Calculated properties

HSE06 predicts that PtFeSe4 in P21/c (remark: doubtful: it relaxed to a cell whose proportions differ from the given one's by over 8%) has a calculated direct gap Eg,dir of 0.596 eV.

r2SCAN+rVV10+SOC predicts that the WYN3 (0 0 1) surface in Cmcm (6.0 Å slab) has a calculated direct gap Eg,dir of 2.973 eV.

HSE06 gives Cu2CaSe2 in P-3m1 a calculated direct gap Eg,dir of 1.828 eV and a hole effective mass (harmonic mean over directions) of 0.335 m_e.

HSEsol predicts that CaMg2S3 in Immm has a calculated direct gap Eg,dir of 4.149 eV.

HSE06 predicts that SrAsH in P21/m (+1.6% biaxial strain in (010), no Poisson relaxation) has a calculated direct gap Eg,dir of 1.447 eV, an elastic strain energy of 2.804 meV atom⁻¹ and an average in-plane normal stress (+ tensile, − compressive) of 1.210 GPa.

PBEsol0 gives beta-MgMoO4 in C2/m (-2.25% biaxial strain in the (001) plane) a calculated direct gap Eg,dir of 6.027 eV. Experiment gives unstrained MgMoO4 (C2/m) a band gap of 4.97 eV (single crystal, optical absorption edge).

HSE06 predicts that TlK2InCl4 in P2/m has a calculated direct gap Eg,dir of 4.023 eV.

r2SCAN+SOC predicts that GaMgTlCl6 in P312 (same cell size and shape as TlMgInCl6) has a calculated direct gap Eg,dir of 3.619 eV.

rSCAN gives TlCaO6I in P312 (same cell size and shape as BaTlO6I) a calculated direct gap Eg,dir of 1.866 eV.

r²SCAN predicts that Na2SiMoN4 in I-4 has a calculated direct gap Eg,dir of 2.895 eV.

GW (G₀W₀@r2SCAN) gives CH4N2Se in P4/nmm (pressurized to 1 GPa) a calculated direct gap Eg,dir of 6.406 eV.

HSEsol predicts that ZnMg2O3 in I4/mmm ([001] axis strained uniaxially by -1.6%) has a calculated direct gap Eg,dir of 5.173 eV.